Calculated properties

Ti3SnO4 in Imm2, no. 44
functional: GFN1-xTB (tight binding)
remark: doubtful: it relaxed to a cell whose proportions differ from the given one's by over 8%; without LO-TO splitting
highest zone-center phonon frequency: 544 cm⁻¹

ilmenite CdTiO3 in R-3
functional: r2SCAN
remark: without LO-TO splitting
highest zone-center phonon frequency: 693 cm⁻¹
measured: highest zone-centre phonon 694 cm⁻¹ (powder, Raman spectroscopy)

NiCuRu in P3m1
functional: PBEsol
remark: without LO-TO splitting
highest zone-center phonon frequency: 276 cm⁻¹

MgCdS2 in P3m1
functional: PET-OMAD-S (machine-learned potential)
remark: without LO-TO splitting
highest zone-center phonon frequency: 325 cm⁻¹

Ba3Zr2S7 in I4/mmm
functional: r²SCAN+rVV10
remark: without LO-TO splitting
highest zone-center phonon frequency: 382 cm⁻¹

sodium hexafluoroantimonate in Fm-3m, no. 225, at 1.5 GPa
functional: PBEsol
remark: without LO-TO splitting
highest zone-center phonon frequency: 647 cm⁻¹

TaTiMo2 in P2/m, no. 10
functional: PBEsol
remark: without LO-TO splitting
highest zone-center phonon frequency: 273 cm⁻¹

ScAlP2 in P3m1
functional: LDA
remark: without LO-TO splitting
highest zone-center phonon frequency: 394 cm⁻¹

MgZn2Se3 in I-4m2, no. 119
functional: PET-OMAD-S (machine-learned potential)
remark: without LO-TO splitting
highest zone-center phonon frequency: 315 cm⁻¹

cesium antimony iodide in R3m, no. 160
functional: r²SCAN+rVV10
remark: without LO-TO splitting
highest zone-center phonon frequency: 171 cm⁻¹
measured: Cs3Sb2I9 (layered polymorph, P-3m1): highest zone-centre phonon 166.3 cm⁻¹ (powder, 300 K, Raman spectroscopy)

rhombohedral barium titanate in R3m, no. 160, +1% biaxial strain in the (0001) plane
functional: PBEsol
remark: without LO-TO splitting
highest zone-center phonon frequency: 515 cm⁻¹
measured: unstrained BaTiO3 (R3m): highest zone-centre phonon 522 cm⁻¹ (single crystal, Raman scattering)

zinc-blende aluminum phosphide
functional: PBEsol
remark: without LO-TO splitting
highest zone-center phonon frequency: 435 cm⁻¹
measured: zone-centre TO phonon 54.5 meV (zincblende)